Substitutional Sb on the Si site (SbSi) in α-iron disilicide (substitution level 1/36) was studied in r²SCAN, where its substitution energy equals 2.5 eV.

Within r²SCAN, MnPtPaO6 (manganese platinum protactinium oxide) (space group C2/c, no. 15) (T = 300 K) is found to have a median free path ℓ of the phonons that carry heat of 27 nm, a median vg of heat-carrying phonons of 2.2 km/s and a median lifetime of the phonons responsible for heat conduction of 12 ps.

Within r²SCAN+rVV10, FrAuUTe3 (francium gold uranium telluride) (space group Cmcm, no. 63) is found to have an Au 5d orbital occupancy per atom of 9.7, a band center ε_5d − E_VBM of occupied Au states of -3.95 eV, a U 6d orbital occupancy per atom of 2.5, a U 5f orbital occupancy per atom of 3.0, a band center ε_5f − E_VBM of occupied U states of -0.45 eV and a Te 5s orbital occupancy per atom of 1.7.

KAu2SbS4 (space group I222, no. 23) was studied in r²SCAN+rVV10 shifted to the HSE06 gap, where its zero-frequency electronic refractive index equals 2.49, its high-frequency dielectric constant equals 6.20, its index of refraction n for 589 nm light equals 2.80, its Δn(λ → ∞) equals 0.260, its birefringence at 589 nm equals 0.302 and its lowest photon energy with direct absorption coefficient α_dir ≥ 1 μm⁻¹ equals 2.33 eV.

tungsten oxytetrabromide (WOBr4) (space group I4, no. 79) (T = 600 K) was studied in r²SCAN+rVV10, where its ω at 50% κph accumulation equals 63 cm^-1 and its ω at 90% κph accumulation equals 831 cm^-1.

Within r²SCAN+rVV10 shifted to the HSE06 gap, C12H10BiI3N2 (space group P-1, no. 2) is found to have a calculated optical absorption onset relative to Eg of 0.03 eV, a lowest photon energy with direct absorption coefficient α_dir ≥ 10 μm⁻¹ of 3.09 eV, an α at 589 nm (direct transitions only) of 0.00 per μm and an ideal solar cell efficiency η (thickness L = 0.5 μm, direct absorption) of 7.7 %.

Within r²SCAN, BaSrMgSbP (space group Cmc21, no. 36) (remark: signs depend on the cell's orientation) is found to have a frequency-doubling coefficient d33 of -30.7 pm/V, a frequency-doubling coefficient d31 of 0.48 pm/V and a frequency-doubling coefficient d32 of 0.36 pm/V.

Within r²SCAN+rVV10, C4H12N18O4Zn (space group P21/c, no. 14) is found to have a VB1–VB2 splitting of 0.00 eV.

Within PBEsol, B6P2AsSb3 (space group P3m1) is found to have a mean atomic volume of 15 Å3/atom.

FeIrSb5Te (space group C2/m, no. 12) was studied in r²SCAN, where its net magnetization equals 0.0 μB/atom.

Within r²SCAN, WCoP2 (space group P63/mmc) is found to have a λ of 0.45, a share of the total EPC constant due to the three lowest-frequency phonon branches of 32 %, a superconducting critical temperature Tc of 0.96 K, a superconducting critical temperature Tc (anisotropic calculation) of 1.2 K, a McMillan Tc of 1.1 K and a superconducting transition temperature from the Allen–Dynes formula of 1.1 K.

Within HSE06, Sr5Bi2O2 (strontium bismuth oxide) (space group P4/mmm, no. 123) is found to have a calculated VBM–CBM gap of 1.2 eV.

L12-ordered Au3Cu (biaxially strained by +2% in the (110) plane) was studied in PET-MAD-S 1.6 (machine-learned potential), where its ΔE vs. the undeformed cell equals 5.629 meV atom⁻¹ and its half-trace of the in-plane stress tensor (compression negative) equals 2.943 GPa.

Within HSE06, Ti2SnO6 (space group P-31m) (temperature: 300) is found to have a lattice thermal conductivity (LTC) along the highest-LTC direction, HSE06-BTE, 300 K of 7.70 W/(m K), a mean phonon thermal conductivity κph at 300 K for isotopically pure material (Boltzmann transport, HSE06) of 7.57 W/(m K), a fraction of the scattering of heat-carrying phonons arising from four-phonon (4ph) processes in an HSE06 Boltzmann transport calculation at 300 K of 12.8 %, a thermal-conductivity-weighted median phonon mean free path at 300 K from HSE06 BTE calculations of 68.3 nm, a BTE-calculated a-axis lattice thermal conductivity κL at T = 300 K at the HSE06 level of 7.70 W/(m K) and a lattice thermal conductivity along the b axis at 300 K from the Boltzmann transport equation with HSE06 of 7.70 W/(m K).

Within r²SCAN + spin-orbit coupling, mobile electrons in filled skutterudite CeFe4P12 (space group Im-3, no. 204) (remark: The undoped crystal's own electrons and holes change the coefficient by 10 μV/K or more up to 10¹⁸ per cm³ at 300 K, up to 10²⁰ at 600 K and up to 10²¹ at 900 K, and the second set's often at heavier doping and lower temperature too. Those values, of which some even have their sign reversed, hang on the gap, and on giving electrons and holes the same relaxation time. r2SCAN usually makes a gap too narrow; The electrons are so heavy that they may hop rather than move in bands, which the calculation assumes) is found to have a (S²σ/τ)_max at T = 300 K of 3.2 ×10¹⁰ W/(m K² s), a (S²σ/τ)_max at T = 600 K of 2.0 ×10¹⁰ W/(m K² s) and a (S²σ/τ)_max at T = 900 K of 0.031 ×10¹⁰ W/(m K² s).

Within r²SCAN, Rb2PtAs2 (rubidium platinum arsenide) (space group Cmcm, no. 63) is found to have an E_form of -0.6 eV per atom.

Within r²SCAN, the La-Rh-Ag compound La8RhAg2 (space group C2/m, no. 12) is found to have an Ag 4d orbital occupancy per atom of 9.7 and an Ag 4d-band center vs. EF (occupied states) of -5.12 eV.

The Ga–Li complex (GaZn–LiZn) in zincite (zinc oxide) was studied in r²SCAN (remark: Li_Zn probably holds its hole too weakly here), where its binding energy (positive if bound) for Ga_Zn^• + Li_Zn′ ⇌ (Ga_Zn–Li_Zn)^× equals 0.52 eV.

Within r²SCAN, Pr3AsS5Cl2 (space group Cc, no. 9) is found to have a zz component of the As electric-field-gradient tensor in its principal axis system of -17.0 ×10²¹ V/m², a (Vxx − Vyy)/Vzz at the As site of 0.07, a magnitude of CQ(As) of 128 MHz and a highest As NQR frequency of 64.2 MHz.

Within rev-vdW-DF2, epsilon-iron monosilicide (space group P213, no. 198) is found to have an incompressibility of 220 GPa. In experiments on it, the bulk modulus is 160 GPa (B20, powder, neutron diffraction).

The (011) surface plane of Mg2Co3O8 (magnesium cobalt oxide) (space group P-1, no. 2) (top layer O, then O and MgCo) was studied in r²SCAN+U, where its outward displacement of the outermost O atoms relative to the slab centre equals 0.07 Å.

Within r²SCAN shifted to the HSE06 gap, Pr2(CN2)NBr (space group Cmmm) is found to have a zero-frequency electronic refractive index of 2.22, a high-frequency dielectric constant of 4.94, an index of refraction n for 589 nm light of 2.31, a Δn(λ → ∞) of 0.103, a birefringence at 589 nm of 0.111 and a lowest photon energy with direct absorption coefficient α_dir ≥ 1 μm⁻¹ of 3.23 eV.

Within r²SCAN, B2PSb (space group R3m) (at 8 GPa) (remark: without LO-TO splitting) is found to have a highest optical phonon frequency at Γ of 818 cm^-1.

SrMg5Sb4 (strontium magnesium antimonide) (space group P-3m1, no. 164) was studied in HSE06 + spin-orbit coupling, where its undoped electrical conductivity over relaxation time along the a axis at 600 K equals 0.0076 ×10¹⁸ per Ω m s and its undoped electrical conductivity over relaxation time along the a axis at 900 K equals 0.14 ×10¹⁸ per Ω m s.

Pd2B(010) on top of La4Ti3O12(01-12) was studied in r²SCAN+rVV10, where its shortest nearest-neighbour distance across the interface equals 2.12 Å and its interfacial dipole energy equals 1.92 eV.

NaYb(CO3)F2 (space group Pnma, no. 62) was studied in HSE06, where its calculated minimum direct band gap equals 4.22 eV.

Within DD-r²SCANH with spin-orbit coupling, Na4CuCl5 (sodium copper chloride) (space group C2/m, no. 12) is found to have a calculated VBM–CBM gap of 7.0 eV.

Within HSE06, Sn on Bi's site in Bi12SnO20 (space group I23) is found to have a (-/+) CTL above the VBM of 2.18 eV and a (-/+) CTL below the CBM of 1.34 eV.

Within r²SCAN, magnesium iron hydride (Mg2FeH6) (space group Fm-3m, no. 225) is found to have a hole effective mass in the Fröhlich model of 10 mₑ and a Fröhlich effective mass for electrons of 1.0 mₑ.

Within r²SCAN+rVV10, NaCl(100) on top of InP(100) is found to have a work per unit area to separate the interface into two free surfaces of 0.282 J/m², a shortest nearest-neighbour distance across the interface of 2.82 Å and an interfacial dipole energy of -0.504 eV.

the Gd-Cu-Zn compound GdCuZn2 (space group Cmcm, no. 63) was studied in r²SCAN, where its DOS at EF equals 0.49 per eV per atom.

Si0.93Sr0.07O0.477N0.969 glass was studied in r²SCAN+rVV10 (remark: a learned potential made the glass), where its minimum thermal conductivity κ_min at 300 K from the Cahill model equals 1.4 W/(m K), its high-T Cahill-Watson-Pohl minimum thermal conductivity equals 2.0 W/(m K), its longitudinal wave velocity equals 8.53 km/s and its transverse elastic wave velocity equals 4.89 km/s.